Experimental results

Researchers measured In2O3 (Ia-3, 80 atoms per cell, diffraction) and found that its cell volume V is 1036 Å³, or 12.94 Å³ per atom.
Researchers measured Nb3Au (A15, Pm-3n, Z = 2) and found that its cell volume V is 140.8 Å³, or 17.60 Å³ per atom.
When K2UMoI2O12 (P21/c, 72 atoms per cell, 193 K, diffraction) is measured, the cell volume V is 1238 Å³, or 17.19 Å³ per atom.
Researchers measured GdTiO3 (orthorhombic perovskite (GdFeO3 type), Pnma, 20 atoms per cell, Pbnm setting) and found that its cell volume V is 236.4 Å³, or 11.82 Å³ per atom.
Researchers measured PtTl2 (CuAl2 type, I4/mcm, 12 atoms per cell) and found that its cell volume V is 258.9 Å³, or 21.58 Å³ per atom.
Researchers measured UCrS3 (Pnma, 20 atoms per cell, diffraction) and found that its cell volume V is 386.4 Å³, or 19.32 Å³ per atom.
Researchers measured ScPd3 (Pm-3m, Z = 1, diffraction) and found that its cell volume V is 63.14 Å³, or 15.78 Å³ per atom.
When BaSi6 (Cmcm, 28 atoms per cell, X-ray powder diffraction) is measured, the cell volume V is 556.9 Å³, or 19.89 Å³ per atom.
When LiV2O5 (Cmcm, Z = 4, diffraction) is measured, the cell volume V is 401.1 Å³, or 12.53 Å³ per atom.
Researchers measured Ca5MnSi9Pb9O33 (P-6, 57 atoms per cell, diffraction) and found that its cell volume V is 851.2 Å³, or 14.93 Å³ per atom.
Researchers measured FeS2 (pyrite, Pa-3, 12 atoms per cell, natural mineral, XRD Rietveld) and found that its cell volume V is 160 Å³, or 13.33 Å³ per atom.
Researchers measured C9H10BrNO (Cc, Z = 4, 173 K, diffraction) and found that its cell volume V is 944.8 Å³, or 10.74 Å³ per atom.
Researchers measured Cs2UPd3Se6 (Fmmm, 96 atoms per cell, 100 K, diffraction) and found that its cell volume V is 2749 Å³, or 28.64 Å³ per atom.
When Ga2O3 (corundum, R-3c, hexagonal axes, Z = 6) is measured, the cell volume V is 288.9 Å³, or 9.63 Å³ per atom.
Researchers measured NbBO4 (I41/amd, Z = 4, diffraction) and found that its cell volume V is 211.5 Å³, or 8.81 Å³ per atom.
When NaWO3 (perovskite, Pm-3m, 5 atoms per cell, cubic or pseudocubic cell) is measured, the cell volume V is 56.62 Å³, or 11.32 Å³ per atom.
Researchers measured Co2SiO4 (Pnma, 28 atoms per cell, diffraction) and found that its cell volume V is 295.3 Å³, or 10.54 Å³ per atom.
Researchers measured Cs2KMoF6 (Fm-3m, Z = 4, powder, X-ray diffraction) and found that its cell volume V is 781.2 Å³, or 19.53 Å³ per atom.
When MgH6S4O16 (P21/c, 54 atoms per cell, diffraction) is measured, the cell volume V is 596.3 Å³, or 11.04 Å³ per atom.
When SiC (α, hexagonal, P63mc, Z = 6) is measured, the cell volume V is 123.2 Å³, or 10.27 Å³ per atom.
When NiTi (CsCl type (B2), Pm-3m, 2 atoms per cell) is measured, the cell volume V is 27.35 Å³, or 13.68 Å³ per atom.
Researchers measured Ni3S2 (R32, hexagonal axes, 15 atoms per cell, diffraction) and found that its cell volume V is 202.5 Å³, or 13.50 Å³ per atom.
Researchers measured Hf2In5 (P4/mbm, Z = 2, single crystal, single-crystal X-ray diffraction) and found that its cell volume V is 321 Å³, or 22.93 Å³ per atom.
When CaC2 (C11 tetragonal, I4/mmm, 6 atoms per cell) is measured, the cell volume V is 95.4 Å³, or 15.90 Å³ per atom.